Within r2SCAN+rVV10, the (100) surface of Zr2Ta3Si4 [P21/c] is found to have a work function of 4.73 eV.

TiO(SeO4) [Cc] was studied in r2SCAN+rVV10, where its net magnetic moment equals 0.00 μB per atom.

Within HSE06 hybrid DFT, tetragonal RbZn<sub>4</sub>AsP<sub>2</sub> [No. 123] is found to have a calculated band gap of 1.04 eV.

Within r2SCAN meta-GGA, monoclinic Hf<sub>2</sub>S<sub>3</sub> [No. 12] is found to have a mean absorption of a small sphere in water from 700 to 1350 nm of 9.0 μm² per μm³ and a mean absorption of a small sphere in water from 400 to 700 nm of 29.2 μm² per μm³.

Within r2SCAN+rVV10, monoclinic PbSn<sub>2</sub>As<sub>3</sub> [No. 12] is found to have a net magnetic moment of 0.00 μB per atom.

Within r2SCAN+rVV10, rhombohedral Na<sub>3</sub>AlF<sub>6</sub> [No. 146] is found to have a volume of 11.7 Å³ per atom. In experiments on Na3AlF6 (P21/c), the volume is 11.75 Å³/atom (diffraction).

monoclinic As<sub>4</sub>P<sub>3</sub>Br<sub>3</sub> [No. 8] was studied in HSE06@PBE, where its calculated band gap equals 0.90 eV.

A carbon dopant on a nitrogen site (site 2 of 3) in rhombohedral AlB<sub>6</sub>N<sub>7</sub> [No. 146] (on 1 of 28 sublattice sites) was studied in vdW-DF-cx (remark: doubtful: it includes the strain energy of another functional's geometry), where its substitution energy equals 5.05 eV.

Rb2PtTe2 [Immm] was studied in DFT (PBEsol), where its lowest optical phonon at the zone centre (negative if imaginary) equals 42.34 cm⁻¹, its mean lattice thermal conductivity at 300 K equals 1.449 W/(m K) and its mean lattice thermal conductivity at 300 K with a single isotope of each element equals 1.457 W/(m K).

Within DFT (PBE), calcite-type TiBO<sub>3</sub> is found to have a net magnetic moment of 0.20 μB per atom.

Within DFT (PBE), rhombohedral Ca<sub>2</sub>Be(N<sub>3</sub>)N<sub>2</sub> [No. 166] is found to have a density of 2.05 g/cm³, an energy above competing phases of 256 meV/atom, a cohesive energy of 4.60 eV/atom and a states at Fermi level of 0.15 per eV per atom.

trigonal TlCrSn<sub>2</sub>Se<sub>6</sub> [No. 162] was studied in r2SCAN+rVV10, where its volume equals 29.9 Å³ per atom.